NaAcPb₂S₄ (space group #22) | PBEsol | volume: 26 Å3/atom
LiBaHgF6 (space group P312) | r2SCAN | volume: 16 Å3/atom
VCr₃Al (space group #8) | r2SCAN | volume: 13 Å3/atom
SrCu₂O₂ (space group #141) | r2SCAN | volume: 15 Å3/atom
YbPa₃O₈ (space group #221) | r2SCAN | volume: 13 Å3/atom
Hf₃NbO₈ (space group #65), ε_[010] = +3%, uniaxial | PET-MAD-S 1.6 (machine-learned potential) | volume: 11 Å3/atom
ScNiBiO (space group #129) | r2SCAN | volume: 17 Å3/atom
AuInSe₂ (space group #121) | r2SCAN | volume: 29 Å3/atom
TiTe₃ (space group #11), under 2 GPa pressure | rVV10 | volume: 27 Å3/atom
NbNiAl (space group #74) | r2SCAN | volume: 14 Å3/atom
MgO (space group #160) | PBEsol | volume: 12 Å3/atom [experiment: MgO (Fm-3m): volume = 9.34 Å³/atom (diffraction)]
NiSi (space group #59) | PBEsol | volume: 11 Å3/atom [experiment: NiSi (Pnma): volume = 12.09 Å³/atom (diffraction)]
MnFe₂Al₃ (space group #65) | PBEsol | volume: 12 Å3/atom
Fe2TiSi (space group Fm-3m) | r2SCAN+rVV10 | volume: 11 Å3/atom
Ca₂ZnO₃ (space group #164) | HSE06 | volume: 12 Å3/atom
Mg₃Ga₂Al (space group #72) | r2SCAN | volume: 20 Å3/atom
RbLi2Sb (space group R-3m) | r2SCAN | volume: 30 Å3/atom
Ga₂BAs₃ (space group #36) | SevenNet-l3i5 (machine-learned potential) | volume: 20 Å3/atom
CaFeSn(PO4)3 (space group R3c) | r2SCAN+U | volume: 13 Å3/atom
Ti₂Co₂Ir₂ZnGa (space group #115) | r2SCAN | volume: 13 Å3/atom
TiVMn (space group Imma) | r2SCAN | volume: 14 Å3/atom
MnFeSbO6 (space group P21/c) | r2SCAN+U | volume: 11 Å3/atom
HgBeSe₂ (space group #122) | r2SCANh | volume: 22 Å3/atom
Ti₂C (space group #164) | r2SCAN | volume: 13 Å3/atom